Calculated properties

Task: estimate the r2SCAN result for YGa$_2$Ge [#123].
Answer: energy above hull 90 meV/atom, cohesive energy 3.91 eV/atom, states at Fermi level 0.39 per eV per atom, unenhanced Sommerfeld coefficient 3.68 mJ/(mol K²) and density 6.43 g/cm³

Q: What does r2SCAN, harmonic, at constant volume give for Ti3Mo2Ge3 [P63/mcm]?
A: The harmonic heat capacity at 298 K by r2SCAN is 183.2 J/(mol K).

Q: What does r2SCAN give for CsPtNpO6 [Imma]?
A: The energy above hull is 57 meV/atom, the cohesive energy is 5.00 eV/atom, the states at Fermi level is 0.63 per eV per atom, the unenhanced Sommerfeld coefficient is 13.32 mJ/(mol K²), the density is 7.43 g/cm³ and the formation energy with spin-orbit coupling is -1.968 eV/atom.

Task: estimate the r2SCAN result for Ag$_5$Au$_4$Zn [#2].
Answer: energy above hull 19 meV/atom, cohesive energy 3.04 eV/atom, states at Fermi level 0.26 per eV per atom, unenhanced Sommerfeld coefficient 6.2 mJ/(mol K²), density 13.57 g/cm³ and formation energy with spin-orbit coupling -0.085 eV/atom

Q: What does HSE06, harmonic give for CrO$_2$ (chromium dioxide) [#62]?
A: The vibrational entropy at 298 K by HSE06 is 40.5 J/(mol K), the ratio of the lowest phonon gap's upper edge to its lower (1 if there is no gap) by HSE06 is 1, the highest phonon at Γ without the LO shift by HSE06 is 791 cm⁻¹, the most imaginary phonon (negative, or 0 if there is none) by HSE06 is 0 cm⁻¹, the lowest optical phonon at Γ (negative if imaginary) by HSE06 is 59 cm⁻¹ and the mean phonon frequency by HSE06 is 437 cm⁻¹.
Measurements on CrO2 (P42/mnm) find a standard entropy of 51 J/(mol K) (298 K) and a highest zone-centre phonon of 682 cm⁻¹ (polarized Raman spectroscopy).

Q: What does r2SCAN give for La$_3$InCrS$_7$ [#1]?
A: The isochoric heat capacity (50 K) is 86 J/(mol K), the isochoric heat capacity (100 K) is 179 J/(mol K), the isochoric heat capacity (200 K) is 256 J/(mol K), the isochoric heat capacity (298 K) is 278 J/(mol K), the isochoric heat capacity (600 K) is 294 J/(mol K) and the isochoric heat capacity (1000 K) is 298 J/(mol K).

Q: What does PBEsol+DMFT give for MgNi$_2$Ga(110) [#123] (4.1 Å film)?
A: The electronic heat capacity coefficient γ is 10.408 mJ/(mol K²).

Task: estimate the r2SCAN result for B6P [R-3m].
Answer: isochoric heat capacity (50 K) 0.7 J/(mol K), isochoric heat capacity (100 K) 9.1 J/(mol K), isochoric heat capacity (200 K) 43.4 J/(mol K), isochoric heat capacity (298 K) 79.8 J/(mol K), isochoric heat capacity (600 K) 137.9 J/(mol K) and isochoric heat capacity (1000 K) 159.6 J/(mol K)